Calculated properties

Q: What does HISS give for VFeSb (P6₃/mmc, #194) (remark: doubtful)?
A: The spin polarization around the Fermi energy is 23.93 % and the highest spin moment of any atom is 2.399 μ_B.

Task: estimate the PBEsol result for CeAuGe (P6₃mc, #186).
Answer: spin polarization around the Fermi energy 86.08 % and highest spin moment of any atom 0.805 μ_B
In the lab, it shows an ordered moment of 1.05 μB (for Ce, 1.5 K, neutron powder diffraction).

Task: estimate the r2SCAN+D3(BJ) result for a neutral bromine vacancy in VBr₂I (Cmcm, #63) (32-atom cell).
Answer: spin polarization around the Fermi energy 99.66 %, net magnetic moment of the simulation cell (spin only) 17 μ_B and highest spin moment of any atom 2.123 μ_B

Task: estimate the HSE06 result for NaSrRu2O6 (Pmc21) (remark: doubtful).
Answer: spin polarization around the Fermi energy -99.99 %

Q: What does HSE03 give for a (100)-oriented surface of CoPd₅ (Cmmm, #65) (7.6 Å film) (remark: doubtful)?
A: The spin polarization around the Fermi energy is -43.52 %.

Q: What does r2SCAN give for CaRh2O6 (P-31m) (on the lattice of SrRh2O6)?
A: The spin polarization around the Fermi energy is -99.30 % and the highest spin moment of any atom is 0.970 μ_B.

Task: estimate the PBEsol result for a (100)-oriented surface of La₃Cu₂Sn₂ (Immm, #71) (6.6 Å film) (remark: doubtful).
Answer: spin polarization around the Fermi energy 7.13 %

Q: What does PBEsol give for MnAuZn₆ (P4/mmm, #123) (remark: doubtful)?
A: The spin polarization around the Fermi energy is -22.28 %.

Task: estimate the r2SCAN result for YbMn₂Ge₂ (I4/mmm, #139) (-1.6% biaxial strain in the (001) plane) (remark: not the ground state; 4f moments left out).
Answer: spin polarization around the Fermi energy -0.44 %, highest spin moment of any atom 3.799 μ_B, E_strain 4.344 meV atom⁻¹ and mean in-plane normal stress in the tension-positive convention -2.194 GPa
In experiments on YbMn2Ge2 (I4/mmm), the ordered moment is 3.03 μB (for Mn, at 10 K, by neutron diffraction, on a powder).